rock-salt VN (Fm-3m) was studied in OFR2, where its incompressibility equals 339 GPa. As measured, VN (Fm-3m) has a bulk modulus of 267.7 GPa (film, from elastic constants measured by line-focus acoustic microscopy). Sc$_3$Ag$_2$Au (No. 123) was studied in r²SCAN, where its incompressibility equals 97 GPa. La4P3S (Cmmm) was studied in r2SCAN+rVV10, where its incompressibility equals 81 GPa. Within MACE-MPA-0 (machine-learned potential), Cu$_2$SnS$_3$ (No. 36) is found to have an incompressibility of 62 GPa. BaNi$_4$ (No. 147) was studied in PBEsol, where its incompressibility equals 47 GPa. dolomite (CaMg(CO$_3$)$_2$) was studied in r2SCAN0, where its incompressibility equals 103 GPa. Measurements on CaMg(CO3)2 (R-3) find a bulk modulus of 94.9 GPa (dolomite, single crystal, 298 K, adiabatic). Within PBEsol, CsScMnCl$_6$ (No. 149) is found to have an incompressibility of 17 GPa. Ta$_6$PtAl (No. 200) (lattice fixed to that of V$_6$PtAl) was studied in r²SCAN, where its incompressibility equals 501 GPa. Within r²SCAN, ordered AuIn$_{0.5}$Al$_{0.5}$Te$_2$ (No. 82) is found to have an incompressibility of 52 GPa. Within GFN1-xTB (tight binding), Al3InP2AsSb (P1) is found to have an incompressibility of 22 GPa. Within r²SCAN, CaAl$_2$SiO$_6$ (No. 5) is found to have an incompressibility of 150 GPa. Sc$_2$PdCuAl$_4$ (No. 38) was studied in r²SCAN, where its incompressibility equals 110 GPa. Within r2SCAN+rVV10, YMg$_3$Ni (No. 63) is found to have an incompressibility of 51 GPa. Ca$_2$IrN$_2$ (No. 139) was studied in r²SCAN, where its incompressibility equals 92 GPa. Within MACE-MPA-0 (machine-learned potential), W$_2$Ir$_4$CuNi (No. 129) is found to have an incompressibility of 318 GPa. Within r²SCAN, SnNb$_3$S$_6$ (No. 182) is found to have an incompressibility of 64 GPa. Zn$_4$SiP$_4$ (No. 115) was studied in r²SCAN, where its incompressibility equals 84 GPa. Mg3Se2S (Immm) was studied in r²SCAN, where its incompressibility equals 70 GPa. BaPd$_3$Rh$_4$O$_{12}$ (No. 204) was studied in r²SCAN, where its incompressibility equals 226 GPa. Within r²SCAN, Ag$_6$InSn (No. 187) is found to have an incompressibility of 90 GPa. Within r2SCAN+rVV10, Hg$_4$GeS$_6$ (No. 9) is found to have an incompressibility of 43 GPa. Within r²SCAN, Mg8Pt2Sn (C2/m) is found to have an incompressibility of 57 GPa. Ca5Pt2Ge (I4/mcm) was studied in r²SCAN, where its incompressibility equals 46 GPa. Within r²SCAN, Sc4InC2As (P-6m2) is found to have an incompressibility of 100 GPa.